Compound & Space group & Case & measured & Functional & Remark & Result \\
\hline
Ag1 Au5 Pd6 & P2/m & - & - & DFT-r2SCAN & - & calculated bandgap 0.0 eV \\
Co4 Fe3 Ge2 & P-3m1 & - & - & DFT-r2SCAN & - & mean onsite force constant of the iron atoms 170 N/m; mean onsite force constant of the cobalt atoms 166 N/m; mean onsite force constant of the germanium atoms 166 N/m \\
Bi12 O20 Sn1 & I23 & chlorine incorporated on the oxygen sublattice (Cl_O), 8c position, (x, y, z) = (0.19, 0.19, 0.19), growth chemical potentials minimizing the defect's E_form & - & r2SCAN with HSE06 band edges & - & defect formation energy at the valence band maximum (q = +1) -0.81 eV; defect formation energy at the valence band maximum (q = -1) 5.32 eV \\
CuScO2 & Fdd2 & - & - & DFT-PBEsol & - & me* 1.78 mₑ \\
triclinic perovskite BiNiO3 & - & - & - & Boltzmann equation in r2SCAN+U & without scattering by spins & lattice thermal conductivity anisotropy κ_max/κ_min at 300 K (r2SCAN+U) 1.47; smallest principal value of the r2SCAN+U lattice thermal conductivity tensor at 300 K 2.62 W m⁻¹ K⁻¹; r2SCAN+U BTE lattice thermal conductivity κ_lat at 300 K, averaged over x, y and z 3.18 W m⁻¹ K⁻¹ \\
Ag1 Rb3 Si4 & Pmmn & - & - & DFT-r2SCAN & - & conduction-band effective mass along c 0.43 mₑ; me*[100] 0.63 mₑ; effective mass of electrons along the crystallographic b axis 0.88 mₑ \\
Ag1 In1 Te4 Zn2 & I-42m & silver vacancy (V_Ag), in the growth limit that most favours this defect & - & r2SCAN+rVV10 with HSE06 band edges & - & defect formation energy at the valence band maximum (q = 0) 0.75 eV; defect formation energy at the valence band maximum (q = -1) 0.80 eV \\
Ba2 Cu1 H6 O6 & P21/c & - & - & DFT-r2SCAN & - & mean phonon frequency ⟨ω⟩ for Ba atoms 98 1/cm; mean phonon frequency ⟨ω⟩ for Cu atoms 201 1/cm; mean phonon frequency ⟨ω⟩ for O atoms 347 1/cm; mean phonon frequency ⟨ω⟩ for H atoms 1665 1/cm \\
Cd3 S2 Te1 & Fdd2 & nitrogen incorporated on the tellurium sublattice (N_Te), in the growth limit that most favours this defect & - & r2SCAN+rVV10 with HSE06 band edges & further charges may be stable & ΔHf (EF = E_VBM + Eg/2) 2.87 eV \\
Ca5 Mn1 O6 & C2/m & - & - & r2SCAN + spin-orbit coupling & - & magneto-crystalline anisotropy energy density K_MCA 0.0095 MJ/m³; E_MAE 0.0094 meV per magnetic atom \\
Pd4 Sr1 Zn6 & P-6m2 & - & - & DFT-r2SCAN & - & imaginary part of the interband dielectric function at 3 eV 6.1; imaginary part of the interband dielectric function at 5 eV 4.0 \\
cubic zinc sulfide (110) on a tetragonal Ga2AsP(100) [zincblende (110)] substrate, coincidence cell 3 & - & - & - & r2SCAN+rVV10 & - & work of separation (WoS) 0.62 J m-2; shortest interatomic distance across the interface 2.20 Å; interface dipole barrier -0.11 eV \\
KSrFeCmO6 & F-43m & - & - & r2SCAN+U & - & total magnetic moment 9 μB per formula unit; Js 0.79 T; spin polarization at the Fermi level 100 % \\
Cd1 Hg1 Se2 & P3m1 & - & - & HSE06 + spin-orbit coupling & - & smallest eigenvalue of the electron effective-mass tensor 0.057 mₑ; conduction-band effective mass along the heaviest axis 0.063 mₑ; electron density-of-states effective mass 0.053 mₑ; effective DOS Nc (T = 300 K) 3.1e+17 per cm³; effective hole mass 0.77 mₑ; minimum hole effective mass over all directions 0.63 mₑ \\
S6 Ta1 V2 & P-1 & - & - & r2SCAN+rVV10 & - & Ta atomic magnetic moment μ(Ta) 0.03 μB \\
SrMoO4 & P21/c & - & SrMoO4 (I41/a): static permittivity 9.49 (ceramic, microwave frequency) & DFT-r2SCAN & - & low-frequency dielectric constant 9 \\
Ge1 Ir4 Sc2 Sn1 & P4/mmm & superlattice, 1/1 stacking & - & DFT (LDA) & - & DOS near EF (about ±0.4 eV) 0.258 states/eV per atom \\
PdInSb & F-43m & - & - & DFT-r2SCAN & - & G-modulus 23.7 GPa; modulus of elasticity in tension 65.4 GPa; Poisson's ratio 0.38; ρ_calc 8.40 g/cm3; bulk modulus 91.4 GPa; universal anisotropy index A^U 0.01 \\
In1 Te1 & C2/m & - & In1 Te1 (Fm-3m): volume 29.22 Å³/atom (diffraction) & r2SCAN+D3(BJ) & - & volume 36 Å^3/atom \\
As1 Cd1 P1 Si1 & Cc & terbium incorporated on the cadmium sublattice (Tb_Cd), in the growth limit that most favours this defect & - & r2SCAN with HSE06 band edges & - & ΔHf (EF = E_VBM + Eg/2) 1.87 eV \\
B6 Ni21 U2 & Fm-3m & - & - & DFT-r2SCAN & - & calculated Eg^SOC 0.00 eV \\
MgZnTe2 & P-4m2 & at 300 K & - & r2SCAN+rVV10 & - & 50% thermal conductivity accumulation frequency at 100 nm grain size 49 1/cm; 90% thermal conductivity accumulation frequency at 100 nm grain size 92 1/cm \\
La2 Si3 & Cmcm & - & - & DFT-r2SCAN & - & elastic stiffness constant C44 34.7 GPa; elastic stiffness constant C55 67.1 GPa; elastic stiffness constant C66 50.9 GPa \\
As1 Li1 Mn1 O5 & P-1 & absolute temperature 600 K & - & r2SCAN+U & - & a-axis lattice thermal conductivity of a single 100 nm grain 3.0 W m⁻¹ K⁻¹; lattice thermal conductivity along the b axis within a single 100 nm grain 3.1 W m⁻¹ K⁻¹; lattice thermal conductivity along the c axis within a single 100 nm grain 3.4 W m⁻¹ K⁻¹ \\